Calculated properties

C15 ZrFe₂ by MACE-MPA-0 (machine-learned potential) → mean atomic volume 14.7 Å³ per atom; vs measured: volume = 14.83 Å³/atom (diffraction)
B1 MnO by r²SCAN+U → theoretical lowest direct bandgap 2.70 eV
C6H8N2O2 in P21/c, at 2 GPa by rVV10 (remark: without LO-TO splitting) → ω_max(Γ) 3107 cm⁻¹
CrO(PO₄) in Cc by HSE06 → theoretical band gap Eg 3.23 eV
In₂GaN₂As in P3m1, +3% shear, axes [1-100] and [11-20] by r2SCAN → lowest optical-branch frequency at the BZ center (negative for an imaginary mode) 58.52 cm⁻¹
FeOF in Pnma, temp. 300 K by r²SCAN+U → lattice thermal conductivity κL 7.6 W/(m·K), lattice thermal conductivity without isotope scattering 7.6 W/(m·K), phonon thermal conductivity κph in grains of size 100 nm 5.6 W/(m·K), lattice thermal diffusivity 2.8 mm²/s, volumetric heat capacity at constant volume 2.73 MJ/(m³ K), heat-capacity-weighted anharmonic phonon linewidth as a percentage of frequency 2.8
ErYCBr₂ in P3m1 by r²SCAN+rVV10 → me* (DOS) 1.6 m_e, NC (300 K) 5e+19 cm^-3, energy separation to the next conduction band 3.34 eV, hole eff. mass 2.0 m_e, m*_DOS,h 4.9 m_e, effective density of states at the valence band edge at 300 K 2.7e+20 cm^-3
Na₂MgSn₂Se₆ in C2/m by r²SCAN+rVV10 → shortest Sn–Se bond length 2.68 angstrom, shortest Mg–Se bond length 2.74 angstrom, shortest Na–Se bond length 2.95 angstrom
Li3CmAs2 in P-3m1 by r2SCAN → interband transition threshold 0.98 eV, fraction of incident sunlight absorbed by an opaque specimen 63 %, T_lum (film thickness 10 nm) 35 %, width of the hyperbolic region 0.00 eV, mean imaginary part of the interband dielectric function from 800 to 2500 nm 2.2
Ni₂Ge–CdS(0001) interface by r²SCAN with HSE06 band edges (remark: this method failed a lab check: a barrier's change between two contacts on one III–V crystal; this method failed a lab check: a barrier's change between two nitrides or other such compounds on Si or Ge) → electron Schottky barrier 0.272 eV, hole Schottky barrier 1.89 eV
LaIBr2 in Cmc21 by r²SCAN+D3(BJ) → lowest optical-branch frequency at the BZ center (negative for an imaginary mode) 47.87 cm⁻¹
AgBiSeS in P6₃mc by HSE06 + SOC → undoped Seebeck coefficient α at 600 K (scattering rate ∝ DOS) -679 μV/K, undoped Seebeck coefficient α at 900 K (scattering rate ∝ DOS) -442 μV/K
Ca₂MnSe₃ in Cmcm, ferromagnetic (001) planes stacked antiferromagnetically by BLYP (remark: doubtful: it includes the strain energy of another functional's geometry) → energy relative to the FM-initialized state -28.69 meV per Mn atom
rhombohedral CsGeBr3 in R3m, on the r2SCAN+rVV10 structure by an optimally tuned hybrid with spin-orbit coupling → theoretical lowest direct bandgap 2.11 eV
Sr₂GaGe in P2₁/m by r2SCAN → mean Bader effective charge QB of Sr 1.31 e, mean Bader effective charge QB of Ga -1.07 e, mean Bader effective charge QB of Ge -1.56 e
Ga₂TeS in P-3m1, +1.6% uniaxial deformation along [1-100], cell otherwise fixed by HSE06+D3 → theoretical band gap Eg 0.65 eV